DFT results

Formula  Symmetry  System  Method  Remark  Result  expt.
Ba3GaN3  P63/m, No. 176  -  r2SCAN  -  stiffness matrix element C11 66.8 GPa; stiffness matrix element C12 20.4 GPa; stiffness matrix element C13 37.6 GPa; stiffness matrix element C33 91.8 GPa; stiffness matrix element C44 22.9 GPa  -
NaGdTe4  P4/nbm, No. 125  -  r2SCAN+rVV10 shifted to the HSE06 gap  -  long-wavelength refractive index 3.30; ε_inf 10.9; index of refraction n for 589 nm light 4.17; long-wavelength birefringence 1.018; birefringence at 589 nm 2.064; direct optical absorption onset E_onset at 1 μm⁻¹ 1.60 eV  -
BaPd6TiSe2S6  R-3, No. 148  double counting: fixed, bands: pbesol, kelvin: 600  PBEsol+DMFT at 600 K with a fixed double counting  -  share of the density of states projected onto magnetic ions at the poorer gap edge in dynamical mean-field theory (0 if there is no gap or a wide band sets it) 0.00 %  -
HfTa4B6  Cmmm, No. 65  -  r2SCAN  -  principal component of the electric field gradient at the hafnium site 6.81 ×10²¹ V/m²; EFG asymmetry parameter η at the Hf site 0.04; unsigned quadrupole coupling constant (QCC) of Hf 555 MHz; max. NQR freq. (Hf) 119 MHz  -
AgHgSe  C2/m, No. 12  -  r2SCAN+rVV10 shifted to the HSE06 gap  -  calculated absorption onset relative to the band gap 0.53 eV; direct optical absorption onset E_onset at 10 μm⁻¹ 2.13 eV; η_max of an ideal 0.5 μm thick solar cell (direct transitions only) 17.2 %  -
Ta2CTe2  R-3m, No. 166  using the Ta2CSe2 cell parameters  r2SCAN+D3(BJ)  without LO-TO splitting  top zone-centre optical mode 620 cm⁻¹  -
Zn2In2As2SeS  Pm  +3.38% shear strain between [100] and [010]  HSE06  -  onset energy of strong light absorption (abs. coeff. 10/μm) 2.725 eV; optical reflectivity at a wavelength of 589 nm 25.88 %; index of refraction n for 589 nm light 3.058; extinction coefficient k at 589 nm 0.185; index of refraction n for 193 nm light 1.944; extinction coefficient k at 193 nm 2.337  -
Ba2CuO3  Immm, No. 71  -  HISS  -  lowest optical phonon frequency at Γ (imaginary shown as negative) 91.80 cm⁻¹  -
CuN4H12I4  C2/m, No. 12  -  HSE06  -  ε_inf 4.43; refractive index n 2.10; linear birefringence 0.985; sub-gap reflectivity R 0.126; electronic part of the polarisability (αel) 39.9 Å³ per formula unit  -
orthorhombic lead hafnium oxide  Pbam, No. 55  -  PBE0  -  cell volume per atom 14 Å³ per atom  volume 13.97 Å³/atom (diffraction)
silicon monophosphide  I4mm, No. 107  -  optB88-vdW  -  in-plane ρλ product 7.811 10⁻¹⁶ Ω m²; out-of-plane (c-axis) ρλ product 60.33 10⁻¹⁶ Ω m²  -
hafnium titanium lanthanum silicon oxide glass (Ti/(Hf+Ti+La+Si) = 0.35, La/(Hf+Ti+La+Si) = 0.18, Si/(Hf+Ti+La+Si) = 0.05)  -  -  r2SCAN+rVV10  a learned potential made the glass  constant-volume specific heat (harmonic approximation, 100 K) 0.151 kJ/(kg K); constant-volume specific heat (harmonic approximation, 150 K) 0.228 kJ/(kg K); constant-volume specific heat (harmonic approximation, 200 K) 0.288 kJ/(kg K); constant-volume specific heat (harmonic approximation, 250 K) 0.333 kJ/(kg K); constant-volume specific heat (harmonic approximation, 300 K) 0.366 kJ/(kg K); constant-volume specific heat (harmonic approximation, 400 K) 0.409 kJ/(kg K)  -
ErSCl  Pmmn, No. 59  -  Boltzmann equation in r2SCAN+rVV10  -  Wigner coherence term as a fraction of the total lattice thermal conductivity at room temperature (r2SCAN, Boltzmann transport) 2.00 %; lattice thermal conductivity anisotropy κ_max/κ_min at room temperature (dispersion-corrected r2SCAN) 9.5; worst-direction phonon thermal conductivity kph at room temperature (Boltzmann transport, r2SCAN) 0.91 W/(m·K); r2SCAN+vdW average phonon linewidth-to-frequency ratio at room temperature 1.5 %; direction-averaged lattice contribution to the thermal conductivity at room temperature from Boltzmann transport theory at the r2SCAN level 5.54 W/(m·K)  -
layered double perovskite Cs4Bi2MnCl12  -  -  r2SCAN+U+rVV10  -  principal component of the electric field gradient at the bismuth site -7.18 ×10²¹ V/m²; EFG asymmetry parameter η at the Bi site 0.01; unsigned quadrupole coupling constant (QCC) of Bi 73.2 MHz; max. NQR freq. (Bi) 12.2 MHz; principal component of the electric field gradient at the manganese site -0.061 ×10²¹ V/m²; EFG asymmetry parameter η at the Mn site 0.04  -
GaSn2Bi  R3m, No. 160  -  r2SCAN, from the Fermi surface  -  mean plasma energy ħω_p 1.01 eV  -
filled skutterudite PrFe4P12  -  -  r2SCAN  -  bulk modulus B 165 GPa  -
CaNi4Zn8  I4/mmm, No. 139  -  r2SCAN  -  ρ × λ (worst axis) 17.6 ×10⁻¹⁶ Ω m²  -
MgAl2Ti3O10  P-1, No. 2  -  r2SCAN  -  bulk modulus B 197 GPa  -
Cs2MoI3Br3  P-3m1, No. 164  +2% (0001) biaxial strain  PET-OMat-S (machine-learned potential)  -  strain energy 2.226 meV/atom; average in-plane stress (tensile positive) 0.393 GPa  -
In7Te10  R32, No. 155  -  PBEsol  -  cell volume per atom 35 Å³ per atom  volume 35.52 Å³/atom (diffraction)
FeCoAs (10-10) surface  P-62m, No. 189  Fe-terminated, with As beneath  r2SCAN  -  surface energy 1.3 J m-2  -
Li3LuP2  P-3m1, No. 164  -  r2SCAN  -  maximum directional lattice thermal conductivity at room temperature from the Boltzmann transport equation with r2SCAN 4.77 W/(m·K)  -
BaRh2AsP  Cmcm, No. 63  -  r2SCAN  -  spectral position of the reflectivity minimum 490 nm; reflectance at the dip 35 %  -
Na2SrZnAs2  Pmc21, No. 26  -  r2SCAN  -  Zn–As nearest-neighbor distance 2.58 Å; Na–As nearest-neighbor distance 2.86 Å; Sr–As nearest-neighbor distance 3.08 Å  -
Ni3Bi2Se2  C2/m, No. 12  -  r2SCAN  -  reflectance (λ = 450 nm) 50 %; reflectance (λ = 550 nm) 51 %; reflectance (λ = 633 nm) 52 %; reflectance (λ = 650 nm) 53 %  -
AcNbVO6  C2, No. 5  -  r2SCAN+U shifted to the HSE06 gap  -  direct optical absorption onset E_onset at 1 μm⁻¹ 3.05 eV; calculated absorption onset relative to the band gap 0.04 eV; direct optical absorption onset E_onset at 10 μm⁻¹ 4.81 eV; α at 589 nm (direct transitions only) 0.00 per μm; η_max of an ideal 0.5 μm thick solar cell (direct transitions only) 2.4 %  -
TaNi3AlGa  Pmmm  2 + 2 superlattice  PET-OMat-S (machine-learned potential)  -  cell volume per atom 13 Å³ per atom  -
ZrTaGe2Sb2  P4mm  -  r2SCAN  -  bare intraband plasma frequency ħω_p 3.23 eV; smallest eigenvalue of the unscreened plasma frequency tensor 1.64 eV; lowest plasmon energy 18.11 eV; solar energy absorption of an opaque layer 51 %; VLT (10 nm film) 18 %; bandwidth of hyperbolic dispersion 0.00 eV  -
KAlAs2O7  P-1, No. 2  temperature: 600 K  r2SCAN  -  frequency ω at which the normalized cumulative κL of 100 nm grains reaches 50% 118 cm⁻¹; frequency ω at which the normalized cumulative κL of 100 nm grains reaches 90% 449 cm⁻¹  -
trigonal holmium(III) hydride  -  electron carriers  HSE06  -  thermopower at 900 K for a doping level of 1e+18 cm⁻³ 8 μV K⁻¹; thermopower at 900 K for a doping level of 1e+19 cm⁻³ -106 μV K⁻¹; thermopower at 900 K for a doping level of 1e+20 cm⁻³ -141 μV K⁻¹  -
MnGeF6  P21/c, No. 14  -  r2SCAN+U  -  electron effective mass m* 0.61 m0  -
RbPaS3  Pm-3m  Ba on Rb's site, in the growth that favours it most  r2SCAN+rVV10 with HSE06 band edges  further charges may be stable  defect formation energy ΔHD,q (q = +1, EF = EV) -1.23 eV  -